{"compound": "trigonal BaCa2O3", "space_group": "P-3m1, trigonal", "method": "a hybrid's calculation of manganese's light (HSE06 ΔSCF on r²SCAN+U's structure, scaled to measurement)", "Mn²⁺ emission energy [eV]": 1.87}
{"compound": "orthorhombic CaBi2Ta2O9", "method": "a hybrid's calculation of manganese's light (HSE06 ΔSCF on r²SCAN+U's structure, scaled to measurement)", "Mn²⁺ emission energy [eV]": 2.078}
{"compound": "orthorhombic AgMg2GaS4", "space_group": "Pmn2_1, orthorhombic", "method": "a hybrid's calculation of manganese's light (HSE06 ΔSCF on r²SCAN+U's structure, scaled to measurement)", "Mn²⁺ emission energy [eV]": 2.104}
{"compound": "AgMgPS4", "space_group": "Pna21", "method": "a hybrid's calculation of manganese's light (HSE06 ΔSCF on r²SCAN+U's structure, scaled to measurement)", "remark": "relaxed in a mixed state, so perhaps too high", "Mn²⁺ emission energy [eV]": 1.4}
{"compound": "farringtonite Mg3(PO4)2", "space_group": "P21/c", "method": "a hybrid's calculation of manganese's light (HSE06 ΔSCF on r²SCAN+U's structure, scaled to measurement)", "Mn²⁺ emission energy [eV]": 2.01}
{"compound": "tetragonal MgSO4", "space_group": "I-4, tetragonal", "method": "a hybrid's calculation of manganese's light (HSE06 ΔSCF on r²SCAN+U's structure, scaled to measurement)", "Mn²⁺ emission energy [eV]": 2.37}
{"compound": "Zn2TiGeN4", "space_group": "I-4", "method": "a hybrid's calculation of manganese's light (HSE06 ΔSCF on r²SCAN+U's structure, scaled to measurement)", "Mn²⁺ emission energy [eV]": 1.94}
{"compound": "trigonal NaLiCd2Al2F12", "space_group": "P312, trigonal", "method": "a hybrid's calculation of manganese's light (HSE06 ΔSCF on r²SCAN+U's structure, scaled to measurement)", "Mn²⁺ emission energy [eV]": 2.53}
{"compound": "monoclinic K2ZnBr4", "space_group": "P2_1/m, monoclinic", "method": "a hybrid's calculation of manganese's light (HSE06 ΔSCF on r²SCAN+U's structure, scaled to measurement)", "Mn²⁺ emission energy [eV]": 2.228}
{"compound": "orthorhombic CaZrO3", "space_group": "Pnma", "method": "a hybrid's calculation of manganese's light (HSE06 ΔSCF on r²SCAN+U's structure, scaled to measurement)", "Mn²⁺ emission energy [eV]": 1.9}
{"compound": "monoclinic MgBe2F6", "space_group": "C2, monoclinic", "method": "a hybrid's calculation of manganese's light (HSE06 ΔSCF on r²SCAN+U's structure, scaled to measurement)", "Mn²⁺ emission energy [eV]": 2.5}